Experimental results

HoAlB14 (Imma, 64 atoms per cell, diffraction) | experimental | conventional cell volume 494.9 Å³
Sm3Rh2 (R-3, hexagonal axes, 45 atoms per cell) | experimental | conventional cell volume 1084 Å³
ZnCu2Ni (P4/mmm, 4 atoms per cell, diffraction) | experimental | conventional cell volume 48.03 Å³
BaLi2SiO4 (P63cm, Z = 6, 298 K, diffraction) | experimental | conventional cell volume 602.4 Å³
H18C4N3Cl3O (Pbcm, Z = 4, 293 K, diffraction) | experimental | conventional cell volume 1085 Å³
Li2C3O7NH9S (P-1, Z = 2, 296 K, diffraction) | experimental | conventional cell volume 421.8 Å³
Sr2ScO3Cl (P4/nmm, 14 atoms per cell, single crystal, X-ray diffraction) | experimental | conventional cell volume 235 Å³
TlGaSe2 (C2/c, Z = 16, diffraction) | experimental | conventional cell volume 1792 Å³
C7H5F2NO (P21, 32 atoms per cell, 123 K, diffraction) | experimental | conventional cell volume 330.9 Å³
GdAl2 (Cu2Mg type, Fd-3m, 24 atoms per cell) | experimental | conventional cell volume 493 Å³
Ca5(PO4)3F (fluorapatite, P63/m, 42 atoms per cell, natural, X-ray diffraction) | experimental | conventional cell volume 525.3 Å³
Al2U (cF24, Fd-3m, Z = 8) | experimental | conventional cell volume 478.2 Å³
CuInS2 (I-42d, 16 atoms per cell) | experimental | conventional cell volume 339.2 Å³
ScB2 (P6/mmm, 3 atoms per cell, diffraction) | experimental | conventional cell volume 30.25 Å³
Th2Ag (I4/mcm, 12 atoms per cell, diffraction) | experimental | conventional cell volume 336.8 Å³
Au3Ho3Sb4 (Au3Y3Sb4 type, I-43d, 40 atoms per cell) | experimental | conventional cell volume 937.7 Å³
NdNiO3 (Pnma, Z = 4, diffraction) | experimental | conventional cell volume 220.5 Å³
Cs2MnSe2 (Ibam, Z = 4, diffraction) | experimental | conventional cell volume 726.5 Å³
VC (NaCl type, Fm-3m, 8 atoms per cell) | experimental | conventional cell volume 71.47 Å³
Hf2SnC (P63/mmc, Z = 2) | experimental | conventional cell volume 137.3 Å³
LiBF4 (P3121, 18 atoms per cell, 200 K, diffraction) | experimental | conventional cell volume 228 Å³
K2SiH6 (Fm-3m, Z = 4, powder X-ray diffraction) | experimental | conventional cell volume 482.4 Å³
LiF (Fm-3m, Z = 4) | experimental | conventional cell volume 65.3 Å³
Li3B7O12 (P-1, 44 atoms per cell, diffraction) | experimental | conventional cell volume 411.2 Å³
Sr2TiO4 (tetragonal layered perovskite, I4/mmm, Z = 2, powder, from SrCO3 + TiO2, annealed 1100 C, X-ray diffraction) | experimental | conventional cell volume 189.4 Å³
Be3Al2Si6O18 (beryl, P6/mcc, 58 atoms per cell) | experimental | conventional cell volume 672.2 Å³
LiSn4Rh (I4/mcm, Z = 4, diffraction) | experimental | conventional cell volume 493.1 Å³
V2PC (H-phase, P63/mmc, Z = 2) | experimental | conventional cell volume 89.46 Å³
Mn(CrS2)2 (Fd-3m, Z = 8, X-ray diffraction of powdered crystals) | experimental | conventional cell volume 1035 Å³
C11H24N2O4 (P1, 41 atoms per cell, 150 K, diffraction) | experimental | conventional cell volume 335.4 Å³
DyMn6Ge6 (P6/mmm, 13 atoms per cell, diffraction) | experimental | conventional cell volume 193.1 Å³
MgCrF6 (R-3, hexagonal axes, 24 atoms per cell, diffraction) | experimental | conventional cell volume 295 Å³